Calculated properties

| Compound | Symmetry | System | Method | Remark | Result | measured |
|---|---|---|---|---|---|---|
| BaGeAs2 | C2/c, No. 15 | - | HSE06+D3 | - | calculated band gap 1.09 eV | - |
| Mg2ScTaO6 | R3, No. 146 | - | DFT-r2SCAN | - | ratio of bulk to shear moduli (K/G) 1.83; longitudinal speed of sound 7.31 km s⁻¹; shear wave velocity 4.11 km s⁻¹; average elastic wave velocity vm 4.57 km s⁻¹; θD 612 K; glass limit of κ_lat 1.7 W/mK | - |
| NiPt3 | Pmmm, No. 47 | - | DFT-r2SCAN | - | electronic density of states N(EF) with SO coupling 1.15 per eV per atom; cohesion energy calculated with SO coupling 5.05 eV atom⁻¹ | - |
| Ti3Pd2In3 | Immm | - | DFT-r2SCAN | - | shear modulus 46.6 GPa; Young's modulus 123 GPa; Poisson coefficient 0.32; crystal density 8.12 g/cc; bulk modulus of elasticity 115 GPa; elastic anisotropy index Aᵁ 1.3 | - |
| CoPt3Si8 | Pm-3m | - | DFT-PBEsol | - | min. optical phonon freq. at Γ (imag. as negative) 97.82 cm⁻¹ | - |
| AlNb2Mo3 | Cmmm, No. 65 | - | DFT-PBEsol | - | cell volume per atom 15.9 Å3/atom | - |
| trisodium hexafluoroferrate | R-3m, No. 166 | - | a learned potential, on a structure that the potential relaxed and DFT didn't | - | volume after relaxation with a machine-learning interatomic potential instead of DFT 12.88 Å3/atom; MLFF formation energy E_form of the MLFF-optimised structure without DFT re-optimisation -2.823 eV atom⁻¹; machine-learned force field energy above the hull of competing phases (MLFF-optimised geometry, not optimised by DFT) 77 meV atom⁻¹ | Na3FeF6 (P21): volume 12.60 Å³/atom (diffraction) |
| CuAu2TaTe4 | P-42m, No. 111 | carriers: holes | PBEsol, with HSE06's band energies | - | μp along the axis of maximum hole mobility, from full matrix elements 680 cm² V⁻¹ s⁻¹; basal-plane hole mobility (tetragonal, trigonal or hexagonal crystal) 680 cm² V⁻¹ s⁻¹; c-axis hole mobility (tetragonal, trigonal or hexagonal crystal) 280 cm² V⁻¹ s⁻¹; hole weighted mobility μw (mobility × DOS mass^(3/2)) 130 cm² V⁻¹ s⁻¹; momentum scattering time of holes 110 fs; thermopower magnitude at a hole density of 10¹⁸ cm⁻³ from the same model 370 μV K⁻¹ | - |
| La2Ni2Ag | P4/mbm, No. 127 | - | DFT-r2SCAN | - | shear modulus 14.6 GPa; Young's modulus 40.8 GPa; Poisson coefficient 0.39; crystal density 7.70 g/cc; bulk modulus of elasticity 64.4 GPa | - |
| Zr4PtAu | P4/mcc, No. 124 | - | DFT-r2SCAN | - | N(EF) 0.94 per eV per atom | - |
| HfAgGa2 | P4/mmm | - | DFT-r2SCAN | - | ρ0λ along c 10.43 10⁻¹⁶ Ω m² | - |
| Cs2Hg2SnCl4 | I4/mmm, No. 139 | - | r2SCAN+rVV10 | - | Sn 5p orbital occupancy per atom 1.9; Cl 3p orbital occupancy per atom 5.7; band center ε_3p − EF of occupied Cl states -3.67 eV | - |
| MgAl2O4 | R-3 | - | DFT-r2SCAN | - | shear modulus 48 GPa; Young's modulus 128 GPa | MgAl2O4 (spinel, Fd-3m): shear modulus 107.2 GPa (single crystal, 298 K, Hill average from single-crystal elastic constants, ultrasonic pulse), Young's modulus 272 GPa (293 K) |
| CaO2 | Pa-3 | - | DFT-r2SCAN | - | shear modulus 18 GPa; Young's modulus 52 GPa | - |
| ordered Cs1.5K0.5AuBi | Pm, No. 6 | - | r2SCAN+rVV10 | - | valence-band hole effective mass at an angle of 3° to a 1.2 m_0; mh* along b 2.4 m_0; hole effective mass at 3° from the c* axis 4.5 m_0 | - |
| YIrGaAl4 | P4/mmm, No. 123 | - | DFT-r2SCAN | - | Al-site Vzz 4.97 ×10²¹ V/m²; ηQ(Al) 0.63; absolute value of eQV_zz/h at the aluminum nucleus 17.6 MHz; max. NQR freq. (Al) 4.95 MHz | - |
| KNbO3 | Pm-3m | - | r2SCAN0 | - | ΔHf -2.78 eV atom⁻¹ | KNbO3 (orthorhombic perovskite, Amm2): formation enthalpy -1336 kJ/mol (powder, 298 K, oxide melt solution calorimetry with thermochemical cycle) |
| Mo3S4/Ge(100) | - | - | r2SCAN with HSE06 band edges | this method failed its lab check | n-SBH 0.63 eV; p-SBH 0.02 eV | - |
| Rb2ThSi3O9 | P63/m, No. 176 | - | DFT-r2SCAN | - | effective mass of electrons in the (001) plane 0.50 m_0; me* along c 0.45 m_0 | - |
| monoclinic TaSb2(001)/hexagonal ZnO(11-20) interface | - | - | r2SCAN+rVV10 | - | minimum atom–atom distance between film and substrate 1.98 Å; interface dipole potential step ΔV -0.85 eV | - |
| HfCu4Ga | F-43m, No. 216 | - | DFT-HSE06 | - | ΔHf -0.11 eV atom⁻¹ | - |
| CrNb2O6 | C2/c, No. 15 | - | r2SCAN+U | - | NN Nb–O separation 1.82 Å; NN Cr–O separation 1.97 Å | - |
| K3GdF6 | P21/c | - | DFT-PBE | - | ΔHf -3.29 eV atom⁻¹ | - |
| cubic NaF(100) grown on monoclinic TaON(100), coincidence cell 2 | - | - | r2SCAN+rVV10 with HSE06 band edges | - | band offset VBM(NaF) − VBM(TaON) -2.38 eV; band offset CBM(NaF) − CBM(TaON) 3.38 eV | - |